- RbBaCuSnSe4 (space group I-4): HSE formation energy -1.1 eV per atom
- Co6GaB2 (space group Immm): r²SCAN formation energy -0.1 eV per atom
- LaAgGe2S6 (space group C2/c): r²SCAN formation energy -0.8 eV per atom
- GaAl2C (space group R-3m): HSE (remark: doubtful: it includes the strain energy of another functional's geometry) formation energy 0.0 eV per atom
- HgSnBi2 (space group R-3m): r2SCAN+rVV10 formation energy 0.1 eV per atom
- Cs2Er2HfTe6 (space group C2/m): r2SCAN+rVV10 formation energy -1.5 eV per atom
- Ac2ZnCoO6 (space group Fm-3m): r2SCAN+U formation energy -2.6 eV per atom
- Rh3Pt2Ni (space group P3m1): r²SCAN (remark: not the ground state) formation energy 0.0 eV per atom
- AgBiF4 (space group Pmn2_1): GGA-PBEsol formation energy -1.9 eV per atom
- TiPd2Co (space group P4/mmm): MS2 formation energy -0.5 eV per atom
- CsKCd2Sb2 (space group P-3m1): PET-MAD-S 1.6 (machine-learned potential) formation energy -0.5 eV per atom
- K3ScH6 (space group C2/m): r2SCAN+rVV10 formation energy -0.4 eV per atom
- HfZrCGe (space group P-6m2): rev-vdW-DF2 formation energy -0.9 eV per atom
- Ge3Si6C (space group Imm2): PET-OMAD-S (machine-learned potential) formation energy 0.2 eV per atom
- OsO2 (space group P4_2/mnm): optB88-vdW formation energy -1.1 eV per atom; vs experiment: formation enthalpy -295.8 kJ/mol (298.15 K, solid-electrolyte emf with DSC heat capacity)
- LaLu0.75Rh0.25O3 (space group Pnma), random alloy: r²SCAN formation energy -3.4 eV per atom
- La2RhPt9 (space group Cmmm): r²SCAN formation energy -0.8 eV per atom
- CrPt9Ga2 (space group P4/mmm): r²SCAN formation energy -0.4 eV per atom
- YPtSn2 (space group Cmcm): r²SCAN formation energy -0.7 eV per atom
- Sc2As (space group P-62m): LAK formation energy -0.9 eV per atom
- Fe2NiSi (space group I4/mmm): r²SCAN formation energy -0.3 eV per atom
- sinnerite (Cu6As4S9): r²SCAN formation energy -0.3 eV per atom; vs experiment: formation enthalpy -434 kJ/mol (at 298 K, by electromotive force measurements)
- Ba4AlSbO8 (space group Cmmm): r²SCAN formation energy -2.8 eV per atom
- YAu4 (space group I4/mmm): r²SCAN formation energy -0.6 eV per atom